Compound, Symmetry, System, Theory, Result, lab value
AuBa₂Pt, Amm2, at 6 GPa, HSE12s, wavenumber of the lowest-lying optical phonon at the Brillouin zone centre (negative if imaginary) 57.25 1/cm, -
LiScTe₂, P3̄m1, -, LDA, wavenumber of the lowest-lying optical phonon at the Brillouin zone centre (negative if imaginary) 99.73 1/cm, -
Al₂CTi₆, Fm3̄m, -, SevenNet-0 (machine-learned potential), wavenumber of the lowest-lying optical phonon at the Brillouin zone centre (negative if imaginary) 82.22 1/cm, -
Ba₄SSe₃, Cmmm, -1.2% biaxial strain in the (100) plane, PBEsol, wavenumber of the lowest-lying optical phonon at the Brillouin zone centre (negative if imaginary) 51.49 1/cm; average high-frequency dielectric constant 5.428; long-wavelength index of refraction (isotropic average) 2.330, -
Hg₃SSeTe, Imm2, -, PET-OMat-S (machine-learned potential), wavenumber of the lowest-lying optical phonon at the Brillouin zone centre (negative if imaginary) 17.83 1/cm, -
AgNb₈, I4/mmm, -, GFN1-xTB (tight binding), wavenumber of the lowest-lying optical phonon at the Brillouin zone centre (negative if imaginary) 58.14 1/cm, -
S₅Se₃Sn₄, Pm, -, rVV10, wavenumber of the lowest-lying optical phonon at the Brillouin zone centre (negative if imaginary) 27.14 1/cm, -
LiAlI4, I-4, -, LDA, wavenumber of the lowest-lying optical phonon at the Brillouin zone centre (negative if imaginary) 37.92 1/cm, -
Be₅Se₂Te₃, I4̄m2, -, PET-OMat-S (machine-learned potential), "wavenumber of the lowest-lying optical phonon at the Brillouin zone centre (negative if imaginary) 67.90 1/cm; mean κ_lat (T = 300 K) 34.42 W m⁻¹ K⁻¹; 300 K lattice thermal conductivity (LTC) transverse to the c axis 41.27 W m⁻¹ K⁻¹; isotopically pure lattice thermal conductivity κ_pure at 300 K, averaged over x, y and z 46.37 W m⁻¹ K⁻¹", -
SSc₂Se₂, Immm, -, PBEsol, wavenumber of the lowest-lying optical phonon at the Brillouin zone centre (negative if imaginary) 107.0 1/cm, -
HfNSnZr, P6̄m2, -, PBEsol, wavenumber of the lowest-lying optical phonon at the Brillouin zone centre (negative if imaginary) 59.46 1/cm; e-ph resistivity at 300 K (I ∥ ab) 12.26 μΩ cm; phonon-limited resistivity along the c axis at 300 K 43.89 μΩ cm; electron-phonon coupling parameter 0.419; electron mean free path at 300 K 7.989 nm, -
zinc-blende AlP, F-43m, "+3.6% uniaxial strain along [111], other dimensions held", LDA, wavenumber of the lowest-lying optical phonon at the Brillouin zone centre (negative if imaginary) 413.2 1/cm; average high-frequency dielectric constant 8.425; long-wavelength index of refraction (isotropic average) 2.903; refractive index difference ne − no 0.047, "unstrained AlP (F-43m): electronic permittivity 7.54, refractive index 3.027"